Pb2CaSnTe4 (space group P2/m) was studied in r2SCAN, where its V/N equals 33.8 Å^3/atom.
MgCN2 (space group R-3m) (-3% uniaxial strain along [0001]) was studied in HSE06, where its V/N equals 10.8 Å^3/atom.
Experimentally, CeRhAs (Pnma) has a volume of 19.92 Å³/atom (diffraction). CeRhAs (space group Pnma) was studied in r²SCAN, at 300 K with vibrations, where its V/N equals 20.6 Å^3/atom.
Experiment gives K2Na2P4O12·2H2O (P-1) a volume of 12.99 Å³/atom (diffraction). K2Na2P4O12·2H2O (space group P-1) was studied in r2SCAN, where its V/N equals 12.8 Å^3/atom.
AuIn26As26I (space group R3m) was studied in HSEsol, where its V/N equals 28.0 Å^3/atom.
InGa2NpCl6 (space group R3) was studied in r²SCAN+rVV10, where its V/N equals 28.9 Å^3/atom.
Within PET-OMAD-S (machine-learned potential), Ta2AsP3 (space group P1) is found to have a V/N of 16.1 Å^3/atom.
Within r2SCAN, Hf2NiAu3Al2 (space group P3m1) is found to have a V/N of 17.2 Å^3/atom.
Within SevenNet-0 (machine-learned potential), La2Ni2SnSiN2 (space group P21/m) (2 + 2 superlattice) is found to have a V/N of 17.0 Å^3/atom.
Within r2SCAN, LaCu2InO5 (space group I4/mcm) is found to have a V/N of 11.8 Å^3/atom.
Ga3BP4 (space group P-4m2) was studied in MS0, where its V/N equals 17.9 Å^3/atom.
U2In3Sn3 (space group Pmmm) was studied in r2SCAN, where its V/N equals 25.3 Å^3/atom.
Experimentally, KLaCr2O8 (P21/c) has a volume of 15.01 Å³/atom (diffraction). Within r2SCAN, KLaCr2O8 (space group P21/c) is found to have a V/N of 15.0 Å^3/atom.
Within PBEsol, MgSnSe2 (space group C2/m) is found to have a V/N of 23.6 Å^3/atom.
Zn3PbTe4 (space group P-43m) was studied in TM, where its V/N equals 32.2 Å^3/atom.
MgIrAs2Se6 (space group P21) was studied in r²SCAN+rVV10, where its V/N equals 22.9 Å^3/atom.
Na2Mg2SbP (space group P4/nmm) (2:2 superlattice) was studied in LAK, where its V/N equals 24.3 Å^3/atom.
Within r²SCAN+rVV10, Rb2Ac2PaSe6 (space group C2/m) is found to have a V/N of 37.3 Å^3/atom.
Within r²SCAN+rVV10, Tl3BiPu2S6 (space group C2/m) is found to have a V/N of 26.9 Å^3/atom.
LaMnCuGe2 (space group I-4m2) was studied in r2SCAN, where its V/N equals 18.9 Å^3/atom.
Within r2SCAN, AcSi3N5 (space group P212121) is found to have a V/N of 12.3 Å^3/atom.
MoFeSi (space group Cmcm) was studied in r2SCAN, where its V/N equals 12.4 Å^3/atom.
Bi2GeS4 (space group R-3m) was studied in r²SCAN+rVV10, where its V/N equals 24.3 Å^3/atom.
When unstrained Ag15P4S16Cl3 (I-43d) is measured, the volume is 21.49 Å³/atom (diffraction). Ag15P4S16Cl3 (space group I-43d) (+3% biaxial strain in the (110) plane) was studied in HSE06, where its V/N equals 22.8 Å^3/atom.
Within r²SCAN+rVV10, LaGaH6 (space group R-3m) is found to have a V/N of 9.3 Å^3/atom.
Within r²SCAN+U, HgMnO3 (space group P-1) is found to have a V/N of 12.0 Å^3/atom.
elpasolite Cs2LiLaI6 was studied in vdW-DF3-opt1, where its V/N equals 43.0 Å^3/atom.
Al5AsSb4 (space group R3m) ([1-100] axis strained uniaxially by +3%) was studied in PET-OMat-S (machine-learned potential), where its V/N equals 29.3 Å^3/atom.
Within r2SCAN, GdCo4B4 (space group P42/nmc) is found to have a V/N of 9.7 Å^3/atom.
Cd2Be3Te5 (space group I-4m2) was studied in MACE-MPA-0 (machine-learned potential), where its V/N equals 27.8 Å^3/atom.
ZrSb (space group P213) was studied in r2SCAN, where its V/N equals 22.8 Å^3/atom.
Within PET-OMat-S (machine-learned potential), MgHg2SeTe2 (space group P3m1) is found to have a V/N of 34.0 Å^3/atom.